{"compound": "gadolinium silver germanide (GdAgGe)", "space_group": "P6₃mc, No. 186", "method": "r²SCAN", "bulk modulus [GPa]": 86}
{"compound": "ZrRuPtSi2", "space_group": "I-4m2", "method": "r²SCAN", "bulk modulus [GPa]": 207}
{"compound": "niobium tungsten carbide (Nb₂W₂C₃)", "space_group": "I4/mmm, No. 139", "method": "r²SCAN", "bulk modulus [GPa]": 295}
{"compound": "hafnium iron germanide (HfFe₂Ge₂)", "space_group": "I4/mmm, No. 139", "method": "r²SCAN", "bulk modulus [GPa]": 147}
{"compound": "NaCl-type calcium monosulfide", "system": "-0.75% equibiaxial strain in (001)", "method": "GGA-PBEsol", "bulk modulus [GPa]": 65, "lab value": "CaS (Fm-3m): bulk modulus 64 GPa (high-pressure equation of state)"}
{"compound": "Ta₂GaC MAX phase", "method": "r²SCAN", "bulk modulus [GPa]": 211}
{"compound": "sodium indate", "space_group": "R-3m, No. 166", "method": "GGA-PBEsol", "bulk modulus [GPa]": 100}
{"compound": "Sb2O3", "space_group": "Pccn", "method": "r²SCAN+rVV10", "bulk modulus [GPa]": 33, "lab value": "bulk modulus 40 GPa (orthorhombic beta (valentinite), powder, 300 K, synchrotron XRD in diamond anvil cell)"}
{"compound": "antifluorite dipotassium selenide", "system": "external pressure of 2 GPa", "method": "GGA-PBEsol", "bulk modulus [GPa]": 26}
{"compound": "YCoC", "space_group": "P42/mmc", "method": "r²SCAN", "bulk modulus [GPa]": 135}
{"compound": "magnesium ruthenium iridium silicide (Mg₂Ru₃Ir₂Si₃)", "space_group": "R-3m, No. 166", "method": "r²SCAN", "bulk modulus [GPa]": 235}
{"compound": "B1 thallium monochloride", "method": "r²SCAN+rVV10", "bulk modulus [GPa]": 25, "lab value": "TlCl (CsCl type, Pm-3m): bulk modulus 23.63 GPa (single crystal, 298 K, adiabatic, ultrasonic pulse)"}
{"compound": "BaAlSiH", "space_group": "P3m1, No. 156", "system": "under uniaxial strain of -0.8% in the [0001] direction", "method": "GGA-PBEsol", "bulk modulus [GPa]": 54}
{"compound": "intermetallic La₃Y₄Th₄", "space_group": "I4/mmm, No. 139", "method": "r²SCAN", "bulk modulus [GPa]": 38}
{"compound": "Hf2ZrB6", "space_group": "R-3m", "method": "PET-OMAD-S (machine-learned potential)", "bulk modulus [GPa]": 228}
{"compound": "ZrW3Al2C2", "space_group": "P3m1", "method": "GGA-PBEsol", "bulk modulus [GPa]": 198}
{"compound": "zinc mercury selenide (ZnHg₃Se₄)", "space_group": "P-43m, No. 215", "method": "PET-OMAD-S (machine-learned potential)", "bulk modulus [GPa]": 54}
{"compound": "GaBNP", "space_group": "P3m1", "system": "+2.4% biaxial strain in the (0001) plane", "method": "GGA-PBEsol", "bulk modulus [GPa]": 140}
{"compound": "intermetallic NiIrZnAl", "space_group": "R3m, No. 160", "method": "r²SCAN", "bulk modulus [GPa]": 203}
{"compound": "lutetium iridium silicide (LuIr₂Si₂)", "space_group": "P4/nmm, No. 129", "method": "r²SCAN", "bulk modulus [GPa]": 200}
{"compound": "AuAgZn2", "space_group": "Fm-3m", "method": "DFT-LDA", "bulk modulus [GPa]": 147}
{"compound": "α-alane (aluminum trihydride)", "method": "GGA-PBEsol", "bulk modulus [GPa]": 37, "lab value": "bulk modulus 40 GPa (synchrotron powder XRD under pressure)"}
{"compound": "CrB-type LuGa", "method": "r²SCAN", "bulk modulus [GPa]": 79}
{"compound": "intermetallic Fe₃Co₃Ni₄", "space_group": "P4mm, No. 99", "method": "MACE-MPA-0 (machine-learned potential)", "bulk modulus [GPa]": 192}